DFT results

Crystal & observed & Method & Mean coefficient of linear thermal expansion at T = 300 K [ppm/K] & Macroscopic Grüneisen parameter at 300 K & Isobaric heat capacity at 300 K [J/(mol K)] & S at 298.15 K [J/(mol K)] \\
\hline
rock-salt FK & linear thermal expansion coefficient 30 10⁻⁶/K, Grüneisen parameter 1.45 (298.15 K, thermodynamic), heat capacity 49 J/(mol K) (300 K), standard entropy 67 J/(mol K) (cubic) & PBE & 36.23 & 1.627 & 50.00 & 69.10 \\